Mg4Rh3Sb (Im-3m); r²SCAN; volume: 16.3 Å³ per atom
HfIn2MgO6 (P-3m1); r²SCAN (remark: doubtful); hole mass (harmonic mean over directions): 1.682 m_e
GeMnRh (Pnma); GGA-PBE; volume: 14.7 Å³ per atom [measured: GeMnRh (Ima2): volume = 14.71 Å³/atom (diffraction)]
A15 Nb3Sn (Pm-3n), +1.5% biaxial strain in the (001) plane, other dimensions held; PET-OMAD-S (machine-learned potential); energy relative to the unstrained cell: 8.549 meV/atom; mean in-plane stress, positive in tension: 4.841 GPa